Simulation summary

[r²SCAN+rVV10] ZnBeTe2 (P-4m2), temperature: 300: r2SCAN-BTE phonon thermal conductivity at room temperature, maximised over all directions = 22.64 W/(m·K), κL (avg., isotopically pure, 300 K, r2SCAN-BTE) = 23.42 W/(m·K), 4ph scattering rate Γ_4ph normalised by the total rate for heat-carrying modes at room temperature (BTE with r2SCAN force constants) = 11.6 %, Λ at κ_cum/κL = 0.5 (r2SCAN phonon BTE, 300 K) = 119.2 nm, lattice thermal conductivity along the a axis at room temperature from the Boltzmann transport equation with r2SCAN = 22.64 W/(m·K), b-axis lattice thermal conductivity at room temperature from the Boltzmann transport equation with r2SCAN = 22.64 W/(m·K)
[r2SCAN] Al2GeS (No. 122): r2SCAN-BTE phonon thermal conductivity at room temperature, maximised over all directions = 17.42 W/(m·K), r2SCAN isotope effect P = (κ_pure − κ_nat)/κ_nat on the lattice thermal conductivity at room temperature = 4.52 %
[r2SCAN] Zn2AgBO4 (No. 121): r2SCAN-BTE phonon thermal conductivity at room temperature, maximised over all directions = 7.25 W/(m·K)
[r2SCAN] PtSbAs (No. 29), temperature: 300: r2SCAN-BTE phonon thermal conductivity at room temperature, maximised over all directions = 17.86 W/(m·K), κL (avg., isotopically pure, 300 K, r2SCAN-BTE) = 17.60 W/(m·K), 4ph scattering rate Γ_4ph normalised by the total rate for heat-carrying modes at room temperature (BTE with r2SCAN force constants) = 2.6 %, Λ at κ_cum/κL = 0.5 (r2SCAN phonon BTE, 300 K) = 137.7 nm, lattice thermal conductivity along the a axis at room temperature from the Boltzmann transport equation with r2SCAN = 17.49 W/(m·K), b-axis lattice thermal conductivity at room temperature from the Boltzmann transport equation with r2SCAN = 17.04 W/(m·K)
[r2SCAN] AlN (F-43m), temperature: 300, grain: 20: r2SCAN-BTE phonon thermal conductivity at room temperature, maximised over all directions = 312.83 W/(m·K), κL (avg., isotopically pure, 300 K, r2SCAN-BTE) = 313.18 W/(m·K), 4ph scattering rate Γ_4ph normalised by the total rate for heat-carrying modes at room temperature (BTE with r2SCAN force constants) = 2.0 %, Λ at κ_cum/κL = 0.5 (r2SCAN phonon BTE, 300 K) = 170.2 nm, lattice thermal conductivity along the a axis at room temperature from the Boltzmann transport equation with r2SCAN = 312.83 W/(m·K), b-axis lattice thermal conductivity at room temperature from the Boltzmann transport equation with r2SCAN = 312.83 W/(m·K) [lab value: AlN (P63mc): thermal conductivity 285 W/(m K) (295 K)]
[r2SCAN] AlTcGe (No. 129), temperature: 300: r2SCAN-BTE phonon thermal conductivity at room temperature, maximised over all directions = 23.72 W/(m·K), κL (avg., isotopically pure, 300 K, r2SCAN-BTE) = 21.38 W/(m·K), 4ph scattering rate Γ_4ph normalised by the total rate for heat-carrying modes at room temperature (BTE with r2SCAN force constants) = 6.0 %, Λ at κ_cum/κL = 0.5 (r2SCAN phonon BTE, 300 K) = 26.3 nm, lattice thermal conductivity along the a axis at room temperature from the Boltzmann transport equation with r2SCAN = 23.72 W/(m·K), b-axis lattice thermal conductivity at room temperature from the Boltzmann transport equation with r2SCAN = 23.72 W/(m·K)
[r2SCAN] orthorhombic BeSiN2 (Pna21), temperature: 300: r2SCAN-BTE phonon thermal conductivity at room temperature, maximised over all directions = 147.90 W/(m·K), κL (avg., isotopically pure, 300 K, r2SCAN-BTE) = 150.00 W/(m·K), 4ph scattering rate Γ_4ph normalised by the total rate for heat-carrying modes at room temperature (BTE with r2SCAN force constants) = 1.8 %, Λ at κ_cum/κL = 0.5 (r2SCAN phonon BTE, 300 K) = 198.4 nm, lattice thermal conductivity along the a axis at room temperature from the Boltzmann transport equation with r2SCAN = 145.11 W/(m·K), b-axis lattice thermal conductivity at room temperature from the Boltzmann transport equation with r2SCAN = 140.41 W/(m·K)
[r2SCAN] Al2Ba3N4 (No. 52): r2SCAN-BTE phonon thermal conductivity at room temperature, maximised over all directions = 5.53 W/(m·K)
[r2SCAN] Mg6Si4C4O7 (No. 164), temperature: 300, grain: 20: r2SCAN-BTE phonon thermal conductivity at room temperature, maximised over all directions = 36.08 W/(m·K), κL (avg., isotopically pure, 300 K, r2SCAN-BTE) = 33.26 W/(m·K), 4ph scattering rate Γ_4ph normalised by the total rate for heat-carrying modes at room temperature (BTE with r2SCAN force constants) = 12.0 %, Λ at κ_cum/κL = 0.5 (r2SCAN phonon BTE, 300 K) = 25.7 nm, lattice thermal conductivity along the a axis at room temperature from the Boltzmann transport equation with r2SCAN = 36.08 W/(m·K), b-axis lattice thermal conductivity at room temperature from the Boltzmann transport equation with r2SCAN = 36.08 W/(m·K)
[r2SCAN] lithium metaborate (No. 14): r2SCAN-BTE phonon thermal conductivity at room temperature, maximised over all directions = 14.23 W/(m·K)
[r2SCAN] Al2C3N6 (No. 167): r2SCAN-BTE phonon thermal conductivity at room temperature, maximised over all directions = 18.45 W/(m·K)